r2SCAN gives ReAlSi (space group P4/nmm) a calculated least direct gap of 1.31 eV and a calculated band gap with spin-orbit coupling of 0.49 eV.

HSE06 gives (PH₂F₂)(BF₄) (space group P1) a calculated least direct gap of 8.70 eV.

HSE06 gives RbLiSnSb₂ (space group I4̄m2) a calculated least direct gap of 0.23 eV and a calculated band gap with spin-orbit coupling of 0.00 eV.

HSE06 gives ordered CdTe₀.₅S₀.₅ (space group R3m) a calculated least direct gap of 0.88 eV, a calculated band gap with spin-orbit coupling of 0.59 eV and a calculated least direct gap with spin-orbit coupling of 0.59 eV.

HSE06 gives Ba₄IrO₇ (space group C2) a calculated least direct gap of 2.01 eV.

HSE06 predicts that Sr2CaWO6 (space group P21/c) has a calculated least direct gap of 4.69 eV and a calculated band gap with spin-orbit coupling of 4.60 eV. When it is measured, the optical gap is 3.6 eV (at room temperature, from the onset of optical absorption) and the band gap is 3.6 eV (powder, diffuse reflectance).

HSE06 predicts that AgCdAlTe3 (space group I-42d) has a calculated least direct gap of 1.78 eV.

HSE06 predicts that Ca₂MnAs₂ (space group Ibam) has a calculated least direct gap of 1.94 eV.

GW (G0W0 from r2SCAN) gives wadsleyite (Mg2SiO4) (space group Imma) a calculated least direct gap of 8.37 eV, a quasiparticle weight at valence top of 0.81 and a quasiparticle weight at conduction bottom of 0.86. Experiment gives Mg2SiO4 (Pnma) an optical gap of 8.4 eV (optical absorption and reflectivity).

HSE06 predicts that FrRbNaSb (space group P3̄m1) has a calculated least direct gap of 0.78 eV, a calculated band gap with spin-orbit coupling of 0.60 eV and a calculated least direct gap with spin-orbit coupling of 0.60 eV.

HSE06 gives K₃PmTm₂O₆ (space group C2/m) (remark: 4f levels left out) a calculated least direct gap of 5.57 eV.

HSE06 predicts that Sr₂AsH (space group P2₁/c) has a calculated least direct gap of 2.34 eV and a calculated band gap with spin-orbit coupling of 2.14 eV.

HSE06 predicts that Mg₂CrV₃O₈ (space group R3̄) has a calculated least direct gap of 2.95 eV.

HSE06 predicts that La₃Ga₅SiO₁₄ (space group P3) has a calculated least direct gap of 5.54 eV and a calculated band gap with spin-orbit coupling of 5.54 eV.

r2SCAN+rVV10 predicts that Ac₄N₂Se₂S (space group C2/m) has a calculated least direct gap of 1.28 eV and a calculated band gap with spin-orbit coupling of 1.23 eV.

HSE06 gives Cs2HfO3 (space group P63/mcm) a calculated least direct gap of 4.56 eV, a density of 7.28 g/cm³ and an energy above competing phases of 218 meV/atom.

HSE06 predicts that Th₃P₄ (space group I4̄3d) has a calculated least direct gap of 0.82 eV, a density of 8.50 g/cm³ and an energy above competing phases of -102 meV/atom. When it is measured, the band gap is 0.44 eV (experimental value quoted from Schoenes et al.) and the density is 8.44 g/cm³ (cubic, 298 K).

GW (G0W0 from r2SCAN) gives HgCd₂SeS₂ (space group Cmc2₁) a calculated least direct gap of 1.50 eV, a quasiparticle weight at valence top of 0.75, a quasiparticle weight at conduction bottom of 0.78, a calculated band gap with spin-orbit coupling of 1.46 eV and a calculated least direct gap with spin-orbit coupling of 1.46 eV.

HSE06 predicts that TlBi₂MnO₆ (space group P1) has a calculated least direct gap of 2.41 eV and a calculated band gap with spin-orbit coupling of 2.28 eV.

HSE06 gives CdPu2O8 (space group C2/m) a calculated least direct gap of 2.51 eV.

HSE06 gives Sr6Pb7Mn13O39 (space group P1) a calculated least direct gap of 1.12 eV, a density of 7.60 g/cm³ and an energy above competing phases of 135 meV/atom.

HSE06 predicts that Na₃PaCl₇ (space group Cm) has a calculated least direct gap of 3.28 eV.

r2SCAN+rVV10 predicts that Rb₃Sc₃HfS₈ (space group R3̄m) has a calculated least direct gap of 1.86 eV and a calculated band gap with spin-orbit coupling of 1.81 eV.

HSE06 gives RbGe₃P₃ (space group Pmc2₁) a calculated least direct gap of 2.13 eV and a calculated band gap with spin-orbit coupling of 1.77 eV.